Simulation summary

orthorhombic RbCu2TaTe4 (rubidium copper tantalum telluride) in Ama2, No. 40 by DD-r2SCANH with spin-orbit coupling => computed band-gap energy 1.99 eV
tetragonal Y2Co3RuSi4 (yttrium cobalt ruthenium silicide) in P-4m2, No. 115 by HSE => computed band-gap energy 0.00 eV
tetragonal intermetallic Mn4RhCo3(100) in I4/mmm, No. 139, 4.0 Å film by PBEsol+SOC => computed band-gap energy 0.00 eV
NiPtIrO6 in P-31c by HSE => computed band-gap energy 0.44 eV
YSnTe3 in C2/m by HSE => computed band-gap energy 0.00 eV
monoclinic Ga7Mg16TlP8N32 in Cm, No. 8 by r2SCANh => computed band-gap energy 3.41 eV
orthorhombic InAl2N3 (indium aluminum nitride) in Cmc2_1, No. 36 by G0W0 with spin-orbit coupling => computed band-gap energy 3.91 eV
orthorhombic PuBaO3 by r²SCAN => computed band-gap energy 0.78 eV
AgMg2GaSe4 in I-42m by HSE => computed band-gap energy 2.51 eV
trigonal Ca2CdO3 (calcium cadmium oxide) in P-3m1, No. 164 by r²SCAN => computed band-gap energy 3.01 eV
Rb4KH5 in R-3m, -1% biaxial strain in the (0001) plane by DSH => computed band-gap energy 5.83 eV
tetragonal La2AsTe(110) in P4/mmm, No. 123, 6.3 Å film by HSE => computed band-gap energy 0.00 eV
rhombohedral In3ZnAsSe4 in R3m, No. 160 by r2SCAN+rVV10 => computed band-gap energy 1.45 eV
brownmillerite Fe2Ca2O5 by HSE => computed band-gap energy 3.26 eV
Bi2SbAsO8 in P21 by HSE => computed band-gap energy 4.02 eV
monoclinic Y2GeO5 in C2/c, No. 15 by DD-r2SCANH with spin-orbit coupling => computed band-gap energy 7.24 eV
orthorhombic intermetallic Hf3In5 in Pmmm, No. 47 by HSE => computed band-gap energy 0.00 eV
Sn2TiO4 in P-3m1 by DFT-LDA => computed band-gap energy 1.81 eV [experimental value: Sn2TiO4 (P42/mbc): optical gap = 1.5 eV (roughly, the onset of the photovoltage, at an unstated temperature, by surface photovoltage spectroscopy, on a powder)]
tetragonal intermetallic Au8In in I4/mmm, No. 139 by HSE => computed band-gap energy 0.00 eV
SnSO4 in P-1 by GW (G₀W₀@r2SCAN) => computed band-gap energy 5.62 eV
orthorhombic intermetallic Sr6NiZn in Amm2, No. 38 by r²SCAN => computed band-gap energy 0.00 eV
monoclinic Ga2Se3, +1.6% biaxial strain in the (001) plane by DD-r2SCANH => computed band-gap energy 2.40 eV [experimental value: unstrained Ga2Se3 (β, Cc): band gap = 2.04 eV (77 K, indirect, electroabsorption)]
rhombohedral K3AsO3S in R3c, No. 161 by HSE => computed band-gap energy 4.76 eV
hexagonal WN2 (tungsten nitride) in P-6m2, No. 187, +1.2% biaxial strain in the (10-10) plane by HSE => computed band-gap energy 1.53 eV